Computed values

We ran r²SCAN on orthorhombic In₂Ag₁₀Sr [#69] and found that its states at the Fermi level is 0.29 per eV per atom.
When trigonal MnCs₂F₆ [#164] (+1% biaxial strain in the (0001) plane) is calculated with DFT-LDA, the largest spin moment on one atom is 2.634 μB, the energy relative to the unstrained cell is 0.504 meV/atom and the mean in-plane stress, positive in tension is 0.664 GPa.
When MgZn2Ga7 [Cmmm] is calculated with r²SCAN, the plasma frequency is 6.27 eV, the rms Fermi velocity is 9.70 ×10⁵ m/s, the resistivity times mean free path is 13.1 ×10⁻¹⁶ Ω m², the lowest plasma frequency is 5.07 eV, the highest plasma frequency is 7.53 eV and the resistivity times mean free path along best axis is 9.94 ×10⁻¹⁶ Ω m².
When NiAs (101̄0) [P6₃/mmc] grown on BaS (100) [Fm3̄m] is calculated with r2SCAN+rVV10 (remark: this method failed a lab check: work of separation), the work of separation is 0.50 J/m².
When tetragonal SnAg₂SrGe [#107] is calculated with r²SCAN, the field gradient Vzz (Sn) is 3.84 ×10²¹ V/m², the field gradient's asymmetry (Sn) is 0.00, the field gradient Vzz (Ge) is 5.39 ×10²¹ V/m², the field gradient's asymmetry (Ge) is 0.00, the quadrupole coupling size (Ge) is 25.5 MHz and the highest NQR line (Ge) is 4.26 MHz.
We ran r2SCAN+U+rVV10 on tetragonal W₂Cs₃OCl₁₀ [#139] and found that its electrons per atom (filled shells, Cl 3p) is 5.5 and its band centre from the valence band top (filled shells, Cl 3p) is -2.57 eV.
When rhombohedral TaHSe₂ [#160] is calculated with r2SCAN+rVV10, the distance to the next valence band is 0.56 eV.
We ran r2SCAN+U on monoclinic TaScMn₂O₆ [#14] and found that its Curie Weiss temperature is -84 K.
When monoclinic TiIn₈CaNa₁₀S₂₀ [#3] is calculated with HSE, the volume is 21.0 Å³ per atom.
We ran rVV10 on triclinic Sb₂O₃ [#2] and found that its density is 4.817 g/cm³, its mean distance to the nearest neighbour is 2.006 Å, its lattice constant a is 5.581 Å, its lattice constant b is 7.751 Å, its lattice constant c is 9.308 Å and its mean distance from the O site to its 2 nearest neighbours is 2.025 Å. In the lab, Sb2O3 (valentinite, Pccn) shows a density of 5.8292 g/cm³ (298 K, X-ray diffraction).
When VSbTe4 [C2/m] is calculated with r2SCAN+rVV10, the layer net moment is 1.51 μB per formula unit, the layer thickness between outermost nuclei is 3.45 Å, the layer strain when freed is -0.9 %, the layer spacing in the crystal is 6.55 Å and the shortest contact between layers is 3.82 Å.
We ran r2SCAN+rVV10 on tetragonal Tl₆SBr₄ [#128] and found that its field gradient Vzz (S) is 1.40 ×10²¹ V/m², its field gradient's asymmetry (S) is 0.00, its quadrupole coupling size (S) is 2.35 MHz, its highest NQR line (S) is 1.17 MHz, its field gradient Vzz (Br) is 2.83 ×10²¹ V/m² and its field gradient's asymmetry (Br) is 0.77.
We ran r2SCAN+rVV10 on rhombohedral Pu₃NpRb₄S₈ [#166] and found that its electron density of states mass is 14 m_e, its effective density of conduction states at 300 K is 1.4e+21 per cm³, its distance to the next conduction band of its spin is 0.00 eV, its distance to the conduction bottom of the other spin is 0.81 eV, its hole mass is 1.9 m_e and its hole density of states mass is 1.4 m_e.
We ran an estimate of Ce³⁺'s light (PBEsol ΔSCF and a learned potential's force constants, scaled to measurement) on cubic AlGdO₃ [#206] and found that its estimated energy of Ce³⁺'s 5d-4f emission is 2.43 eV.
When monoclinic RuAg₃Ca₂O₆ [#12] (at 300 K) is calculated with r²SCAN, the lattice thermal conductivity is 6.8 W/(m K), the isotopically pure lattice thermal conductivity is 6.9 W/(m K), the lattice thermal conductivity in 100 nm grains is 4.8 W/(m K), the lattice thermal diffusivity is 3.0 mm²/s, the isochoric heat capacity is 2.26 MJ/(m³ K) and the heat capacity weighted anharmonic linewidth percent of frequency is 2.3.
When trigonal Mg₂CaP₂ [#164] is calculated with r2SCAN+rVV10, the magnetic moment is 0.00 μB per atom.
When Asᵢ in orthorhombic Ga₅As₃Se₃ [#25] is calculated with HSE (remark: further charges may be stable), the transition level above valence band (+1/0) is 0.95 eV and the transition level below conduction band (+1/0) is 0.52 eV.
When monoclinic CoH₆C₄O₆ [#14] is calculated with HSE, the computed least direct gap is 4.76 eV.
When tetragonal PdNiBaSb₂ [#119] is calculated with r²SCAN, the absorption of a small sphere in water (400 to 700 nm) is 25 μm²/μm³ and the absorption of a small sphere in water (700 to 1350 nm) is 7.8 μm²/μm³.
We ran r²SCAN on orthorhombic NbCuCs₂Te₄ [#70] and found that its computed band gap is 1.01 eV.
When the (101) surface of tetragonal Sr₂SbBr [#141] (5.8 Å film) is calculated with HSE, the surface energy is 0.35 J/m².
When orthorhombic Al₃CuMn₂ [#65] is calculated with r²SCAN, the states at the Fermi level is 0.30 per eV per atom.
When monoclinic KClO₃ [#11] is calculated with r²SCAN, the quadrupole coupling size (Cl) is 55.5 MHz and the highest NQR line (Cl) is 27.7 MHz.
When the (101) surface of zircon-type VScO₄ (terminated by Sc over 2 O) is calculated with r²SCAN, the computed gap at face is 2.75 eV.